Within PET-OMAD-S (machine-learned potential), AgAl (P$\bar{3}$m1) is found to have a bulk elastic modulus of 99 GPa.

Tl$_{3}$SbTeSe$_{2}$ (P3$_{1}$) was studied in r²SCAN+rVV10, where its shear modulus equals 7.1 GPa and its Young's modulus equals 19.2 GPa.

K$_{2}$Li$_{4}$Te$_{3}$ (Pnma) was studied in r²SCAN, where its bulk elastic modulus equals 21 GPa.

LaRh$_{2}$Si$_{2}$ (I4/mmm) was studied in r²SCAN, where its atomic volume equals 18 A^3/atom.

HfTiCoH4 (R3m) was studied in r²SCANh, where its magnetic moment equals 0.4 μB per atom.

MgTi$_{4}$C$_{2}$S (R$\bar{3}$m) was studied in r²SCAN, where its atomic volume equals 14 A^3/atom.

Within HSE06, the Si-terminated (111) surface of −3%-strained 3C-SiC with As, CCH and H each occupying one third of the sites is found to have a surface ionization potential of 4.82 eV.

CsTlO2 (Pbca) was studied in r²SCAN, where its ρ equals 6.88 g/cm³, its energy above the lowest-energy combination of other phases equals 8 meV/atom and its cohesive energy per atom equals 3.18 eV/atom.

Within r²SCAN, Au$_{3}$In$_{5}$Sb (Imm2) is found to have a calculated E$_{gap}$ of 0.0 eV.

Measurements on NaAlSi (P4/nmm) find a volume of 21.03 Å³/atom (diffraction). NaAlSi (P4/nmm) was studied in r²SCAN, where its atomic volume equals 21 A^3/atom.

Within r²SCAN+rVV10, under hydrostatic pressure, InI (Cmcm) is found to have a bulk modulus from hydrostatic compression of 19 GPa.

Experiment gives SrZrO3 (I4/mcm) a density of 5.3 g/cm³ (tetragonal perovskite, 1173 K, theoretical density). tetragonal perovskite SrZrO$_{3}$ was studied in r²SCAN, where its ρ equals 5.41 g/cm³, its energy above the lowest-energy combination of other phases equals 10 meV/atom and its cohesive energy per atom equals 6.78 eV/atom.

Within r²SCAN, Sc2Mo3O12 (Ia-3d) is found to have an optical permittivity ε$_{opt}$ of 3.33, a wavenumber of the softest optical phonon of 37 cm⁻¹, a top of the phonon spectrum at Γ with the LO–TO correction applied of 981 cm⁻¹, a highest principal index of refraction of 1.83 and a largest principal Born effective charge of Sc of 6.32 e.

Li$_{2}$(N$_{3}$)Br (P$\bar{4}$m2) was studied in PBE, where its ρ equals 2.03 g/cm³, its energy above the lowest-energy combination of other phases equals 49 meV/atom and its cohesive energy per atom equals 3.98 eV/atom.

ordered Na$_{1.75}$Li$_{0.25}$O (P4$_{2}$/mmc) was studied in r²SCAN, where its magnetic moment equals 0.0 μB per atom.

Within PET-OMAD-S (machine-learned potential), CrW (Pm$\bar{3}$m) is found to have a v$_{t}$ (polycrystal) of 2.760 km s⁻¹ and a Debye temperature (elastic) of 387.0 K.

As measured, unstrained GaP (F-43m) has a volume of 20.24 Å³/atom (diffraction). zinc-blende GaP (F-43m) (+1% biaxial strain in the (001) plane) was studied in GFN1-xTB (tight binding), where its atomic volume equals 23 A^3/atom.

Within HSE06, CsReCl$_{4}$ (P4/mmm) is found to have a calculated E$_{gap}$ of 2.8 eV.

Within r²SCAN+U, Ra$_{3}$CoO$_{5}$ (I4/mcm) is found to have a reaction energy for O$_{2}$ evolution of 4.25 eV per molecule and a first-stage gravimetric O$_{2}$ release capacity of 2.0 %.

half-Heusler LiInGe (F-43m) was studied in PBEsol, where its density of states within about 0.2 eV of the Fermi energy equals 0.042 states/eV per atom, its isotropic shear modulus μ (Hill approximation) equals 36.51 GPa, its Hill-averaged Young's modulus equals 87.53 GPa, its C$_{11}$ equals 90.58 GPa, its C$_{12}$ equals 27.36 GPa and its C$_{44}$ equals 40.20 GPa.

Li$_{2}$NiCoO$_{4}$ (P$\bar{1}$) was studied in r²SCAN, where its ρ equals 5.04 g/cm³, its energy above the lowest-energy combination of other phases equals 76 meV/atom, its cohesive energy per atom equals 4.57 eV/atom and its electronic density of states at the Fermi level N(E$_{F}$) equals 0.03 per eV per atom.

Within r²SCAN+rVV10, Ge$_{2}$SiH (R$\bar{3}$m) is found to have a separation ΔE between the top valence band and the next lower band at the hole band edge of 0.00 eV, a minimum energy separation to the next conduction band for states near the CBM of 0.37 eV, a minimum VB1–VB2 splitting over states near the VBM of 0.00 eV, an energy separation between the CBM and the opposite-spin conduction band edge of 0.00 eV, an energy separation between the VBM and the opposite-spin valence band edge of 0.00 eV and a mean in-plane effective mass of electrons m$_{e}$* of 0.10 mₑ.

Within SevenNet-l3i5 (machine-learned potential), ordered AlP$_{0.75}$As$_{0.25}$ (R3m) (ε_[1$\bar{1}$00] = -3%, uniaxial) is found to have an elastic strain energy of 6.464 meV/atom and a uniaxial normal stress (compression negative) of -3.189 GPa.

Within r²SCAN, Y$_{2}$Tc$_{3}$Ru (P6$_{3}$/mmc) is found to have a magnetic moment of 0.0 μB per atom.